Computed values

FrHPO3F (No. 2) was studied in r2SCAN, where its formation energy relative to the convex hull equals 0.0 meV per atom, its theoretical density equals 4.43 g/cc and its heat of formation with spin-orbit effects included equals -2.266 eV per atom.
Vac_H⁰ in C12H11CdCl2N5O3 (No. 2) (H-rich chemical potentials, position 2i, (x, y, z) = (0.26, 0.92, 0.01)) was studied in r²SCAN+rVV10, where its formation energy of the unrelaxed defect equals 2.47 eV and its change in net magnetic moment equals 1 μ_B.
Na2UF6 (No. 150) was studied in r²SCAN+U shifted to the HSE06 gap, where its lowest photon energy with direct absorption coefficient α_dir ≥ 1 μm⁻¹ equals 3.74 eV, its calculated absorption onset relative to the band gap equals 0.25 eV, its lowest photon energy with direct absorption coefficient α_dir ≥ 10 μm⁻¹ equals 6.91 eV, its 589 nm absorption coefficient due to k-conserving transitions equals 0.00 per μm and its ideal solar cell efficiency for a 0.5 μm thick absorber with direct absorption only equals 0.3 %.
Within r2SCAN, Vac_Pt⁰ in Nb2PtGa3 (No. 194) (36 atoms per supercell, pure elements as reference) is found to have a formation energy E_f of 2.23 eV.
Within r²SCAN+rVV10 with HSE06 band edges, F-43m GaP(100) on Cmcm InI(010) is found to have a barrier height for holes going from GaP to InI of 0.47 eV and a barrier height for electrons going from InI to GaP of 1.26 eV.
MgZrO3 (No. 62) was studied in r2SCAN, where its conduction-band effective mass equals 1.40 m_0.
Within r2SCAN, the (0001) surface of CaCu3Se3 (R-3) is found to have a WF of 5.28 eV.
Within r²SCAN with HSE06 band edges, Hf5Si3 on AlN(0001) (remark: this method failed its lab check) is found to have a Schottky barrier Φn of 2.04 eV and a Schottky barrier Φp of 3.56 eV.
BeCo2O4 (No. 227) was studied in r2SCAN, where its atomic volume equals 8.1 Å³/atom.
SbAgSe2 (R-3m) was studied in SevenNet-0 (machine-learned potential), where its atomic volume equals 24.3 Å³/atom.
Within r2SCAN, Ti4Nb3In (No. 123) is found to have a DOS at the Fermi level of 1.04 per eV per atom.
Within r²SCAN+rVV10 shifted to the HSE06 gap, K2BaZn2S4 (No. 12) is found to have a long-wavelength refractive index of 2.02, a high-frequency dielectric constant ε∞ of 4.09, a RI at 589 nm of 2.10, an optical birefringence (λ → ∞) of 0.058, a birefringence at a wavelength of 589 nm of 0.065 and an Abbe no. of 18.
Tl3InSb2Te2Se4 (No. 164) was studied in HSE06, where its calculated energy gap equals 0.54 eV.
The Ba 3d5/2 core level of Ba2WO5 (No. 62) was studied in HSE06, where its core-electron binding energy (CEBE) measured from the VB top equals 773.29 eV.
Within r2SCAN, the (100) surface of Tb3Ru2Ge3 (Cmcm) (ending in Tb3Ru2Ge3 over Tb3Ru2Ge3) is found to have a directionally averaged tensile surface stress of 2.3 N/m.
Within PBEsol, Ta2RhSi2 (No. 127) is found to have a minimum optical phonon frequency ω_min at the Γ point (imaginary modes negative) of 92.65 cm⁻¹, a ρph(300 K) in the ab plane of 84.91 μΩ-cm, a phonon contribution to the c-axis resistivity at 300 K of 80.93 μΩ-cm, an electron-phonon coupling strength λ of 0.561 and a mean free path of electrons at 300 K of 2.586 nm.
A (110) slab of YbPdBi (No. 216) (7.0 Å thick film) was studied in v2-sregTM, where its density of states within about 0.2 eV of the Fermi energy equals 0.820 states/eV per atom.
A (101) slab of MnAu4 (No. 87) (terminated by Au over Au and Mn) was studied in r2SCAN, where its directionally averaged tensile surface stress equals 1.3 N/m.
Within r2SCAN, Am6ZrO12 (No. 148) is found to have a Vzz at the Zr nucleus of 12.1 ×10²¹ V/m², a η of the EFG at Zr of 0.00, a Zr NQCC (absolute value) of 51.5 MHz and a highest nuclear quadrupole resonance frequency of zirconium of 15.5 MHz.
Within HSE06, the As_Te–In_Cd pair in CdTe is found to have a net magnetic moment of the defect with charge 0 of 0 μ_B.
Vanadium at the Ti position in TiPd2Zn (No. 139) (1 out of 8) was studied in optPBE-vdW, where its near-EF spin polarization equals 8.67 %, its total spin moment per cell equals 1.737 μ_B and its maximum site-projected spin moment equals 1.739 μ_B.
Within r2SCAN, SrMg4Si2 (No. 136) is found to have a Vzz at the Sr nucleus of 0.44 ×10²¹ V/m², a η of the EFG at Sr of 0.08, a Sr NQCC (absolute value) of 3.22 MHz, a highest nuclear quadrupole resonance frequency of strontium of 0.536 MHz, a Vzz at the Mg nucleus of 0.74 ×10²¹ V/m² and a η of the EFG at Mg of 0.75.
Y2Cr2C3 (No. 12) was studied in r2SCAN, where its work of adhesion at the interface with Al(111) calculated with the r2SCAN functional equals 1.75 J m-2, its r²SCAN-calculated excess energy per unit area of the interface with Al(111) equals 0.70 J m-2 and its adhesion-to-cohesion ratio for contact with aluminum (111) at the r²SCAN level equals 0.928.
Within TM, fluorite-type DyH2 is found to have an atomic volume of 12.1 Å³/atom. In the lab, it shows a volume of 11.72 Å³/atom (diffraction).
Within r²SCAN+rVV10, NaLiV2Mo2O12 (Cm) is found to have a net magnetization of 0.00 μB/atom.
Within r²SCAN with HSE06 band edges, Li_Ca in takedaite (Ca3(BO3)2) (remark: further charges may be stable) is found to have an emission linewidth at 300 K for electron capture by the 0 charge state of 0.81 eV.
Within r²SCAN+rVV10, hafnium(10-11) [P6_3/mmc] on top of lead selenide (100) [Fm-3m] is found to have a d_min (film–substrate) of 2.65 angstrom and an interfacial dipole of -0.47 eV.
melt-quenched amorphous In0.44Zn0.37Si0.19O1.41 was studied in r²SCAN with HSE06's shift (remark: a learned potential made the glass), where its refractive index at a wavelength of 633 nm equals 1.946.
Within r2SCAN, Sr2Pd4Zn3Ga (P-4m2) is found to have a real relative permittivity (n² − k²) at 633 nm of -12 and an imaginary part of the dielectric function at 633 nm of 13.
Within r2SCAN, CdUO4 (No. 65) is found to have a Vzz at the Cd nucleus of 4.08 ×10²¹ V/m², a η of the EFG at Cd of 0.89, a Vzz at the U nucleus of -75.8 ×10²¹ V/m² and a η of the EFG at U of 0.51.
Mn(OH)Cl (No. 62) was studied in r²SCAN+U+rVV10, where its average net Bader charge per Mn atom equals 1.52 e, its average net Bader charge per O atom equals -1.34 e, its average net Bader charge per H atom equals 0.59 e and its average net Bader charge per Cl atom equals -0.77 e.
C10H17NO5S (No. 2) was studied in r²SCAN+rVV10, where its Vzz at the N nucleus equals -10.7 ×10²¹ V/m², its η of the EFG at N equals 0.39, its N NQCC (absolute value) equals 5.28 MHz, its highest nuclear quadrupole resonance frequency of nitrogen equals 4.47 MHz, its Vzz at the S nucleus equals 6.36 ×10²¹ V/m² and its η of the EFG at S equals 0.82.